Computed values

Cs$_{2}$PtTe$_{2}$ (Immm) by HSE06 -> theoretical band gap 1.77 eV
palladium(IV) oxide (PdO$_{2}$) (Pnnm) by r2SCAN + spin-orbit coupling (remark: The undoped crystal's own electrons and holes change the coefficient by 10 μV/K or more up to 10²⁰ per cm³ at 600 K and up to 10²¹ at 900 K, and the second set's often at heavier doping and lower temperature too. Those values, of which some even have their sign reversed, hang on the gap, and on giving electrons and holes the same relaxation time. r2SCAN usually makes a gap too narrow. HSE06 gives these bands a gap of 1.41 eV) -> undoped carriers of each sign (300 K) 4e+16 per cm³, undoped carriers of each sign (600 K) 1.1e+19 per cm³, undoped carriers of each sign (900 K) 9.5e+19 per cm³
Ba$_{3}$Rh$_{2}$Au$_{2}$ (C2/m) by r2SCAN -> theoretical band gap with spin-orbit coupling 0.00 eV
Sr$_{4}$Hf$_{3}$SnO$_{12}$ (P$\bar{1}$) by r2SCAN -> electron density of states mass 0.48 m_e, effective density of conduction states at 300 K 8.3e+18 per cm³, distance to the next conduction band 0.03 eV, hole mass 4.1 m_e, hole density of states mass 7.0 m_e, effective density of valence states at 300 K 4.7e+20 per cm³
CeSCl (Pbca) by r2SCAN+rVV10 -> net moment 0.33 μB/atom
Al$_{2}$MoF$_{9}$ (P$\bar{3}$m1) by HSE06 -> theoretical least direct gap 4.66 eV
K$_{3}$TaCl$_{2}$F$_{6}$ (P$\bar{3}$m1) by r2SCAN -> energy above hull 31 meV/atom, cohesive energy 4.59 eV/atom, density 3.33 g/cm³, formation energy with spin-orbit coupling -3.055 eV/atom
Mo2CrGa (Ama2) by r2SCAN -> largest spin moment within a sphere 1.75 μB, mean spin splitting in the top 1 eV of filled states 0.131 eV, mean spin splitting in the bottom 1 eV of empty states 0.11 eV, largest spin polarisation of a current 7 %, best other order less best altermagnet 36 meV per magnetic atom
Zr5Te (C2/m) by r2SCAN -> shear modulus 28.9 GPa, Young's modulus 78.9 GPa, Poisson ratio 0.36, density 7.06 g/cm³, hydrostatic bulk modulus 95.9 GPa, universal anisotropy index 5.5
Ba$_{2}$Mn$_{2}$OSe$_{2}$F$_{2}$(001) slab (I4/mmm), terminated by half a plane of Se, with Mn$_{2}$O beneath, from the bulk band edges by r2SCAN -> surface electron affinity 4.03 eV
Bi$_{6}$SeO$_{12}$ (R$\bar{3}$) by HSE06 -> theoretical least direct gap 3.25 eV, theoretical band gap with spin-orbit coupling 2.87 eV
hexagonal zinc telluride (P6$_{3}$mc) by PET-OMat-S+D3(BJ) (machine-learned potential) -> elastic constant C44 16.63 GPa, Poisson's ratio (Hill average) 0.318, longitudinal speed of sound in a polycrystal 3.676 km/s, transverse speed of sound in a polycrystal 1.898 km/s, elastic Debye temperature 207.8 K; vs experimental value: ZnTe (F-43m): Poisson's ratio 0.31, longitudinal speed of sound 3.8 km/s (298 K), Debye temperature 225.3 K (from elastic constants, ultrasonic elastic constants at low temperature)
Al$_{4}$(P$_{2}$S$_{6}$)$_{3}$ (C2), holes by r2SCAN + spin-orbit coupling -> Seebeck coefficient at 600 K (doping 1e+18 per cm³) 734 μV/K, Seebeck coefficient at 600 K (doping 1e+19 per cm³) 536 μV/K, Seebeck coefficient at 600 K (doping 1e+20 per cm³) 340 μV/K, Seebeck coefficient at 600 K (doping 1e+21 per cm³) 155 μV/K
KLiZnTe2 (Cm) by PBEsol (remark: doubtful) -> static permittivity 10.3
Zn7Ga3 (P-1) by r2SCAN -> states at the Fermi level per eV per atom of its element (Zn 3d) 0.009, states at the Fermi level per eV per atom of its element (Ga 4s) 0.064, states at the Fermi level per eV per atom of its element (Ga 4p) 0.35
Ca$_{6}$As$_{2}$PBr$_{3}$ (C2/m) by r2SCAN+rVV10 -> energy of formation -1.80 eV/atom